Calculated properties

According to r2SCAN meta-GGA, monoclinic Y2HfO5 [#14] has a volume of 13.2 Å³ per atom. At the SCAN+rVV10 level, tetragonal ZrMnPt2 [#123] shows a volume of 15.5 Å³ per atom. At the r2SCAN+U level, cubic Fe3B7O13I [#219] shows a volume of 9.5 Å³ per atom. Experimentally, it has a volume of 9.52 Å³/atom (diffraction). At the AM05 level, β-Nb3Br8 (remark: it relaxed far from the starting structure) shows a volume of 31.9 Å³ per atom. Experiment gives Nb3Br8 (R-3m) a volume of 25.64 Å³/atom (diffraction). According to r2SCAN+rVV10, orthorhombic Ca2Ge2Bi [#65] has a volume of 25.6 Å³ per atom. At the r2SCAN meta-GGA level, tetragonal Y5SiS4 [#87] shows a volume of 22.0 Å³ per atom. According to PET-MAD-S 1.6+D3(BJ) (machine-learned potential), hexagonal GaBN2 [#187] (at 3 GPa) has a volume of 11.4 Å³ per atom. At the MACE-MPA-0 (machine-learned potential) level, rhombohedral Cd2Hg2STe3 [#160] shows a volume of 34.4 Å³ per atom. According to r2SCAN+rVV10, monoclinic Hg2AsI2 [#14] (no spin) has a volume of 31.1 Å³ per atom. According to HSE06+D3, hexagonal LaHBr2 [#194] has a volume of 24.1 Å³ per atom. At the GFN1-xTB (tight binding) level, cubic Pd7Sb [#225] shows a volume of 15.0 Å³ per atom. At the r2SCAN meta-GGA level, cubic AlTi4S8 [#216] shows a volume of 19.2 Å³ per atom. According to DFT (PBEsol), triclinic K2Sn2TeSe5 [#1] (remark: doubtful: it relaxed to a cell whose proportions differ from the given one's by over 8%) has a volume of 32.6 Å³ per atom. At the DFT-LDA level, tetragonal KScNb2O6 [#121] shows a volume of 11.7 Å³ per atom. At the SOGGA level, tetragonal BeZn4Se5 [#119] shows a volume of 21.0 Å³ per atom. According to PET-MAD-S 1.6+D3(BJ) (machine-learned potential), InAl3N4 [P3m1] (+2.4% biaxial strain in the (0001) plane) has a volume of 11.9 Å³ per atom. According to PET-OMat-S (machine-learned potential), Ba2SrO3 [Cmcm] (at 3 GPa) has a volume of 19.3 Å³ per atom. At the HSE06 hybrid DFT level, orthorhombic MgFeGaO4 [#74] shows a volume of 10.3 Å³ per atom. According to r2SCAN meta-GGA, MnP-type IrSi [Pnma] has a volume of 14.1 Å³ per atom. Experiment gives it a volume of 13.99 Å³/atom (diffraction). At the r2SCAN meta-GGA level, monoclinic Ag2In2GeSe6 [#9] shows a volume of 26.9 Å³ per atom. As measured, it has a volume of 25.76 Å³/atom (diffraction). At the DFT-LDA level, Be2PN3 [Cmc21] shows a volume of 7.7 Å³ per atom. At the HSE06 hybrid DFT level, Sc2MnAuC [P4/mmm] (at 4 GPa) (remark: not the ground state) shows a volume of 15.9 Å³ per atom. According to r2SCAN+rVV10, trigonal In3SI7 [#156] has a volume of 35.7 Å³ per atom. According to r2SCAN+rVV10, orthorhombic Cs2RbAgBr5 [#36] has a volume of 36.5 Å³ per atom.